Computed values

Sc4C7 (space group P21/c) was studied in r2SCAN, where its interband ε2 (0.5 eV) equals 1.0, its interband ε2 (0.75 eV) equals 6.0, its interband ε2 (1 eV) equals 5.7, its interband ε2 (1.25 eV) equals 7.9, its interband ε2 (1.5 eV) equals 10 and its interband ε2 (2 eV) equals 16.

Within r2SCAN, ordered Mn2Se2.5S0.5 (space group C2/m) is found to have a log moment slope with log volume of 0.29 and a hydrostatic bulk modulus of 46.9 GPa.

Within r2SCAN, ZrFeRhIn (space group F-43m) is found to have a cohesive energy of 4.97 eV/atom and a density of 9.07 g/cm³.

a film of CuSe2(101) [Pnnm] on GeO2(100) [P4_2/mnm] was studied in r²SCAN+rVV10 (remark: this method failed a lab check: work of separation), where its work of separation equals 0.374 J/m².

Within HSE06, LiIr (space group P-6m2) is found to have a theoretical band gap of 0.00 eV.

Sc2FeCu (space group P4/mmm) was studied in r2SCAN, where its states at the Fermi level equals 0.98 per eV per atom.

CaTaN2 (space group R-3m) was studied in r²SCAN with the coupling to phonons, where its Sommerfeld coefficient γ in r2SCAN equals 6.34 mJ/(mol K²).

Within r2SCAN, MgIn2Sn3 (space group Cmmm) is found to have an electrons per atom (filled shells, In 5s) of 1.4, a band centre from the Fermi level (filled shells, In 5s) of -4.67 eV, an electrons per atom (filled shells, In 5p) of 1.7, a band centre from the Fermi level (filled shells, In 5p) of -3.81 eV, an electrons per atom (filled shells, Sn 5s) of 1.6 and a band centre from the Fermi level (filled shells, Sn 5s) of -6.89 eV.

V6NiRu (space group Pm-3) was studied in r2SCAN, where its mean Bader charge (V) equals 0.59 e, its mean Bader charge (Ni) equals -1.47 e and its mean Bader charge (Ru) equals -2.08 e.

Interstitial vanadium in Zn2VN3 (space group Cmc2_1) was studied in r²SCAN with HSE06 band edges (remark: further charges may be stable), where its transition level above valence band (+4/+3) equals 0.68 eV, its transition level below conduction band (+4/+3) equals 1.67 eV, its transition level above valence band (+3/+2) equals 1.32 eV, its transition level below conduction band (+3/+2) equals 1.02 eV, its transition level above valence band (+2/+1) equals 1.78 eV and its transition level below conduction band (+2/+1) equals 0.56 eV.

Within PBEsol, a neutral N vacancy (V_N) (next to 6 Hf) in MgHf3N4 (space group Pm-3m) (simulation box of 32 atoms) is found to have a density of states within about 0.4 eV of the Fermi level of 0.178 states/eV per atom.

Sc5AgS8 (space group F-43m) was studied in r2SCAN, where its lowest optical phonon at the zone centre (negative if imaginary) equals 82.25 cm⁻¹, its mean lattice thermal conductivity at 300 K equals 2.966 W/(m K) and its mean lattice thermal conductivity at 300 K with a single isotope of each element equals 2.973 W/(m K).

Within r2SCAN, Ca2Pt2Cu (space group Immm) is found to have an electrons per atom (filled shells, Pt 5d) of 9.4, a band centre from the Fermi level (filled shells, Pt 5d) of -3.15 eV, an electrons per atom (filled shells, Cu 3d) of 9.8 and a band centre from the Fermi level (filled shells, Cu 3d) of -2.65 eV.

F-43m AlAs(100) on I-42d ZnSiAs2(100), fit 4 was studied in r²SCAN+rVV10, where its shortest distance across equals 2.39 Å and its interface dipole equals 0.23 eV.

Ho3Os (space group Pnma) was studied in r2SCAN (remark: 4f levels left out), where its theoretical band gap with spin-orbit coupling equals 0.00 eV.

V2Co12P7 (space group P-6) was studied in r2SCAN, where its mean Bader basin volume (V) equals 10.3 Å³, its mean Bader basin volume (Co) equals 9.9 Å³ and its mean Bader basin volume (P) equals 13.2 Å³.

Within r2SCAN, Sc3SbPO (space group P2_1/m) is found to have a states at the Fermi level of 0.39 per eV per atom.

Within r2SCAN, Pd8AgGa2 (space group C2/m) is found to have an interband ε2 (0.5 eV) of 61, an interband ε2 (0.75 eV) of 47, an interband ε2 (1 eV) of 44, an interband ε2 (1.25 eV) of 33, an interband ε2 (1.5 eV) of 26 and an interband ε2 (2 eV) of 17.

Within r²SCAN+SOC, electrons in SnGe(PO4)2 (space group C2/m) is found to have a Seebeck coefficient at 600 K (doping 1e+18 per cm³) of -650 μV/K, a Seebeck coefficient at 600 K (doping 1e+19 per cm³) of -454 μV/K, a Seebeck coefficient at 600 K (doping 1e+20 per cm³) of -280 μV/K and a Seebeck coefficient at 600 K (doping 1e+21 per cm³) of -146 μV/K.

Within r²SCAN+U, Mg3VO4 (space group Cmmm) is found to have a mean Bader basin volume (Mg) of 4.5 Å³, a mean Bader basin volume (V) of 9.4 Å³ and a mean Bader basin volume (O) of 13.3 Å³.

Within WC, Y4N3 (space group I4/mmm) is found to have a theoretical band gap of 0.00 eV.

CrAgAl2 (space group P4mm) was studied in r2SCAN, where its density equals 5.77 g/cm³, its energy above competing phases equals 73 meV/atom, its cohesive energy equals 3.48 eV/atom and its states at Fermi level equals 0.31 per eV per atom.

F incorporated on the O sublattice (F_O) in Bi2Ge3O9 (space group P6_3/m) was studied in the study of a defect in HSE06 (with r²SCAN's lattice and size correction), where its defect's acceptor level by HSE06, above the valence-band top equals 3.10 eV, its defect's deepest level by HSE06, from the nearer band edge equals 1.54 eV and its dopant donor level below the conduction-band bottom, by HSE06 equals 1.54 eV.

BaPdNpO6 (space group P-31c) was studied in r2SCAN, where its net magnetic moment equals 0.11 μB per atom.

Free holes in Ga2TeS4 (space group I4/m) was studied in r²SCAN+SOC, where its Seebeck coefficient at 600 K (doping 1e+18 per cm³) equals 663 μV/K, its Seebeck coefficient at 600 K (doping 1e+19 per cm³) equals 466 μV/K, its Seebeck coefficient at 600 K (doping 1e+20 per cm³) equals 274 μV/K and its Seebeck coefficient at 600 K (doping 1e+21 per cm³) equals 120 μV/K.

Within r2SCAN, enargite-type Cu3PS4 is found to have a lattice constant a of 7.220 Å, a lattice constant b of 6.291 Å and a lattice constant c of 6.038 Å. Experiment gives it a = 7.289, b = 6.334, c = 6.083 Å (single crystal, 296 K, single-crystal XRD, on the paper's own axes).

Within r²SCAN+rVV10, monolayer MoSi2N4 contacted by 1T-TaS2 is found to have a unrelaxed work of separation of 0.313 J/m², a spacing of 3.239 Å, a work function of the contact of 5.195 eV and a change of vacuum level on adding the sheet of -0.131 eV.

One barium and one neodymium atom with their lattice sites swapped in Ba3NdRu2O9 (space group P6_3/mmc) (charge: 0) was studied in r2SCAN, where its energy to exchange two nearby atoms equals 2.44 eV.

Within r2SCAN, the (11-1) surface of PbBiVO5 (space group C2/m) (ending in Pb over O) is found to have a tensile surface stress averaged over directions of 0.6 N/m.

Within r2SCAN, Ca4CuZn (space group P4/mmm) (at the lattice parameters of Ca4AuZn) is found to have a resistivity from phonons at 300 K (in the basal plane) of 24.00 μΩ cm, a resistivity from phonons at 300 K (along c) of 16.71 μΩ cm, an electron-phonon coupling constant λ of 0.387 and an electrons' mean free path at 300 K of 8.465 nm.

Within r2SCAN, LiAgSi2 (space group P-6m2) is found to have a formation energy of 0.64 eV per atom.

Within r²SCAN+rVV10, SiSe (space group Cmc2_1) is found to have a mean electron effective mass of 0.42 electron masses.